Calculated properties

Calculations on InRbTe2 (No. 140) with PBEsol (remark: without LO-TO splitting) yield a maximum zone-center phonon frequency (no LO-TO splitting) of 183 1/cm.
Calculations on AsBrCa2 (No. 166) with PET-OMAD-S (machine-learned potential) (remark: without LO-TO splitting) yield a maximum zone-center phonon frequency (no LO-TO splitting) of 231 1/cm.
Calculations on hexagonal nickel antimonide (+1.5% uniaxial deformation along [0001]) with PBEsol (remark: without LO-TO splitting) yield a maximum zone-center phonon frequency (no LO-TO splitting) of 250 1/cm.
Calculations on ordered Sc0.25Ga0.25Al0.5N (No. 111) (biaxial ε∥ = +3.6%, (001) plane) with PBEsol (remark: without LO-TO splitting) yield a maximum zone-center phonon frequency (no LO-TO splitting) of 684 1/cm.
With r2SCAN, we obtain for alpha-germanium telluride (No. 160) (biaxial ε∥ = -2%, (0001) plane) (remark: without LO-TO splitting) a maximum zone-center phonon frequency (no LO-TO splitting) of 170 1/cm. Measurements on unstrained GeTe (R3m) find a highest zone-centre phonon of 123 cm⁻¹ (Raman).
Calculations on AsPdSc (No. 216) with r2SCAN+rVV10 (remark: without LO-TO splitting) yield a maximum zone-center phonon frequency (no LO-TO splitting) of 234 1/cm.
Calculations on fluorite-type CoSi2 (Fm-3m) (-0.75% uniaxial strain along [001]) with GFN1-xTB (tight binding) (remark: without LO-TO splitting) yield a maximum zone-center phonon frequency (no LO-TO splitting) of 339 1/cm.
With PET-OMat-S (machine-learned potential), we obtain for TiNbCu4Al2 (P4/mmm) (remark: without LO-TO splitting) a maximum zone-center phonon frequency (no LO-TO splitting) of 311 1/cm.
With PBEsol, we obtain for TiW2CN2 (P-6m2) (remark: without LO-TO splitting) a maximum zone-center phonon frequency (no LO-TO splitting) of 720 1/cm.
Calculations on BiO3Sr (No. 146) with r2SCAN (remark: without LO-TO splitting) yield a maximum zone-center phonon frequency (no LO-TO splitting) of 533 1/cm.
Calculations on ordered Sc0.75Ga0.25N (No. 139) with PET-OMAD-S (machine-learned potential) (remark: without LO-TO splitting) yield a maximum zone-center phonon frequency (no LO-TO splitting) of 576 1/cm.
With PBEsol, we obtain for dihafnium silicide (Hf2Si) (No. 140) (remark: without LO-TO splitting) a maximum zone-center phonon frequency (no LO-TO splitting) of 355 1/cm.
Calculations on Br6CdSn2 (No. 166) with r2SCAN+rVV10 (remark: without LO-TO splitting) yield a maximum zone-center phonon frequency (no LO-TO splitting) of 185 1/cm.
Calculations on In2Ni (No. 140) with MACE-MPA-0 (machine-learned potential) (remark: without LO-TO splitting) yield a maximum zone-center phonon frequency (no LO-TO splitting) of 190 1/cm.
With r2SCAN+rVV10, we obtain for NaN3 (R-3m) (remark: without LO-TO splitting) a maximum zone-center phonon frequency (no LO-TO splitting) of 2200 1/cm.
Calculations on dicalcium nitride (Ca2N) (No. 166) (biaxial ε∥ = -0.75%, (0001) plane) with PET-OMAD-S (machine-learned potential) (remark: without LO-TO splitting) yield a maximum zone-center phonon frequency (no LO-TO splitting) of 413 1/cm.